{"compound": "PtNi2V", "space_group": "I-4m2", "method": "r²SCAN+SOC", "orbital magnetic moment of vanadium with spins along [110] [μ_B]": -0.003}
{"compound": "Au2B", "space_group": "P6_3/mmc", "method": "HSE06", "remark": "without LO-TO splitting", "highest Γ-point phonon frequency [cm⁻¹]": 402}
{"compound": "Ba3ZnO4", "space_group": "R-3c", "method": "r2SCAN", "conduction-band effective mass [m_e]": 0.98}
{"compound": "MgSeO3·2H2O", "space_group": "P21/c", "system": "at 300 K", "method": "r2SCAN", "cubic anharmonic force as a percentage of the harmonic force at classical thermal displacements": 19}
{"compound": "Y4SnCBi", "space_group": "Cmcm", "method": "r2SCAN", "bare conduction-electron plasma energy Ep [eV]": 2.34, "energy of the lowest plasmon mode [eV]": 14.10, "opaque-surface solar absorptance α_sol [%]": 58, "T_lum (film thickness 10 nm) [%]": 33, "spectral width of the indefinite-permittivity range [eV]": 0.00, "average imaginary part of the interband relative permittivity (800–2500 nm)": 17}
{"compound": "RuCs2Br6", "space_group": "I4/mmm", "method": "r²SCAN+rVV10 shifted to the HSE06 gap", "refractive index for 589 nm light polarised normal to the c axis": 2.22, "refractive index along the c axis at 589 nm": 2.39}
{"compound": "ZnCu3Ag2", "space_group": "P4/mmm", "method": "PET-OMat-S (machine-learned potential)", "elastic stiffness constant C44 [GPa]": 60.89, "Hill-averaged Poisson ratio": 0.385, "aggregate compressional wave velocity VP [km s⁻¹]": 4.016, "transverse wave speed cT in a polycrystalline solid [km s⁻¹]": 1.736, "Debye temperature from elastic constants [K]": 241.1}
{"compound": "Ag5Al", "space_group": "Pmmn", "method": "r2SCAN", "E_form [eV/atom]": -0.02}
{"compound": "Sr2MnRh3As4", "space_group": "P-4m2", "method": "r2SCAN", "stiffness matrix element C11 [GPa]": 152, "stiffness matrix element C12 [GPa]": 62.0, "stiffness matrix element C13 [GPa]": 83.7, "stiffness matrix element C33 [GPa]": 142, "stiffness matrix element C44 [GPa]": 49.3, "stiffness matrix element C66 [GPa]": 25.8}
{"compound": "NiZn2F6", "space_group": "C2/m", "method": "r²SCAN+U", "average spin moment per Ni atom including induced moments [μ_B]": 2}
{"compound": "ZnCoFeTi", "space_group": "P-4m2", "method": "r2SCAN", "magnetization M [μ_B/atom]": 0.06}
{"compound": "FeLaGe3", "space_group": "I4mm", "system": "-1.5% biaxial strain in the (001) plane", "method": "r2SCAN", "a [angstrom]": 4.275, "lattice constant c [angstrom]": 10.08, "mass density [g cm⁻³]": 7.441, "average nearest-neighbor distance ⟨dNN⟩ [angstrom]": 2.452, "shortest La–neighbor distance in the first coordination shell [angstrom]": 3.079, "largest La–ligand distance in the first coordination shell [angstrom]": 3.457, "experiment": "unstrained FeLaGe3 (I4mm): a = 4.368, c = 9.985 Å (powder X-ray diffraction)"}